Compound & Space group & System & Theory & Remark & Result & experiment \\
\hline
trigonal Al₂PSb & P3m1 & under an applied pressure of 1 GPa & WC & - & calculated smallest valence-to-conduction band gap at the same k-point 0.279 eV & - \\
a-La₂O₃–Nb₂O₅–HfO₂–Bi₂O₃ (42.7 mol% La₂O₃, 16.2 mol% Nb₂O₅, 29.1 mol% HfO₂, 12 mol% Bi₂O₃) & - & - & r2SCAN+rVV10 & a learned potential made the glass & density ρ 6.825 g/cm^3; elastic modulus 84.3 GPa; mean coordination of the cations 6.37; mean bond distance 2.314 Å; formation energy per atom (E_form) -3.30 eV per atom & - \\
orthorhombic Ir₂S₃ (iridium(III) sulfide) & Pbcn & - & r2SCAN with spin–orbit coupling & The undoped crystal's own electrons and holes change the coefficient by 10 μV/K or more up to 10¹⁸ per cm³ at 900 K, and the second set's often at heavier doping and lower temperature too. Those values hang on the gap, and on giving electrons and holes the same relaxation time. r2SCAN usually makes a gap too narrow & number density of carriers of each sign without doping at 600 K 1e+16 per cm³; number density of carriers of each sign without doping at 900 K 6.6e+17 per cm³ & - \\
rhombohedral CeBr₂F & R3m & - & r2SCAN+rVV10 & - & nearest-neighbour bond length d(Ce–F) 2.40 Å; nearest-neighbour bond length d(Ce–Br) 3.10 Å & - \\
rhombohedral MgAl₂Se₄(0001)/cubic Ag₂O(100) & - & - & r2SCAN+rVV10 & - & ideal work of separation (W_sep) 0.573 J m-2; shortest film–substrate distance 2.72 Å; dipole potential step across the interface -0.442 eV & - \\
Co2CrO5 & C2/c & - & r2SCAN+U & - & electric field gradient V_zz at Co -1.76 ×10²¹ V/m²; Co-site field-gradient asymmetry parameter 0.50; modulus of the cobalt nuclear quadrupole coupling e²Qq/h 17.9 MHz; frequency of the uppermost Co NQR line 3.74 MHz; electric field gradient V_zz at Cr 8.54 ×10²¹ V/m²; Cr-site field-gradient asymmetry parameter 0.46 & - \\
CoSi3P3 & P21 & - & DFT-r2SCAN & signs depend on the cell's orientation & NLO coefficient d22 52.3 pm/V; NLO coefficient d14 22.4 pm/V; NLO coefficient d23 -3.30 pm/V; NLO coefficient d16 -2.73 pm/V & - \\
tetragonal Mn₃Fe & I4/mmm & - & DFT-r2SCAN & - & electric field gradient V_zz at Fe -8.19 ×10²¹ V/m²; Fe-site field-gradient asymmetry parameter 0.00 & - \\
LiNbIrIn & F-43m & - & DFT-PBEsol & - & formation enthalpy -0.43 eV per atom & - \\
monoclinic Sr₄Te₃S & P2/c & - & r2SCAN+rVV10 & - & nearest-neighbour bond length d(Sr–S) 3.11 Å; nearest-neighbour bond length d(Sr–Te) 3.22 Å & - \\
Zr5Sn4 & P63/mcm & - & DFT-r2SCAN & - & C_abs/V of a small sphere in water (400–700 nm) 13 μm²/μm³; C_abs/V of a small sphere in water (700–1350 nm) 5.1 μm²/μm³ & - \\
cubic LaB₆ (lanthanum hexaboride) & Pm3̄m & (100) slab, La-terminated, with B beneath and, on the other side, B-terminated, with 4 B beneath & DFT-r2SCAN & - & average surface energy 2.67 J m-2; average isotropic surface stress (positive = tensile) -1.3 N/m & - \\
monazite lanthanum phosphate & - & with r2SCAN cell and atomic positions & RPA & - & formation enthalpy -3.26 eV per atom & formation enthalpy = -1994 kJ/mol (powder, 298 K, oxide melt solution calorimetry) \\
a-SnO₂–ZnO–HfO₂ (61 mol% SnO₂, 20 mol% ZnO, 19 mol% HfO₂) & - & - & r2SCAN+rVV10 & a learned potential made the glass & average BEC of Hf 4.89 e; average BEC of O -2.16 e; average BEC of Sn 4.10 e; average BEC of Zn 2.27 e & - \\
Cs2Li2PuO4 & C2/m & - & r2SCAN+U & - & hull distance 0.0 meV atom⁻¹; density ρ 6.55 g/cm^3 & - \\
graphite (C) & P63/mmc & (0001) surface, ending in C over C & r2SCAN+rVV10 & - & work of cleavage 26.0 meV/Å^2; azimuthally averaged tensile surface stress 0.0 N/m & - \\
triclinic KGdCl₄ & P1̄ & - & r2SCAN+rVV10 & - & hull distance 20 meV atom⁻¹; atomisation energy per atom 4.33 eV per atom; density ρ 3.43 g/cm^3 & - \\
Cs3LiTi7O16 & P1 & - & DFT-r2SCAN & - & electron effective mass m* 2.60 m₀ & - \\
MoFe3Al2 & P-3m1 & - & DFT-r2SCAN & - & bulk modulus B 234 GPa & - \\
orthorhombic Sc₃CSb & Cmmm & - & DFT-r2SCAN & - & elastic tensor component C11 190 GPa; elastic tensor component C12 37.0 GPa; elastic tensor component C13 37.6 GPa; elastic tensor component C22 200 GPa; elastic tensor component C23 34.4 GPa; elastic tensor component C33 232 GPa & - \\
orthorhombic YRhGa & Pnma & - & HSE12s & - & density of states within about 0.4 eV of the Fermi energy 0.492 states/eV per atom & - \\
tetragonal Sr₂Li₂SSeF₂ & P4mm & - & DFT-r2SCAN & - & density ρ 3.842 g/cm^3; mean nearest-neighbour (NN) spacing 2.478 Å; length of lattice vector a 4.043 Å; lattice parameter c 8.942 Å; mean Li-site bond distance (CN = 8) 2.683 Å & - \\
orthorhombic Na₄Ag₂BiAs & Amm2 & - & DFT-r2SCAN & - & electron effective mass m_e* along the a direction 0.24 m₀; electron effective mass m_e* along the c direction 0.33 m₀; conduction-band effective mass along b 0.46 m₀ & - \\
β-silicon nitride & P6₃/m & silicon-site boron next to interstitial oxygen & DFT-HSE06 & B_Si–O_i(+1) can rearrange into a lower defect; B_Si–O_i can rearrange into a lower defect & binding energy (positive if bound) for Fermi energy at the valence band edge 1.43 eV & - \\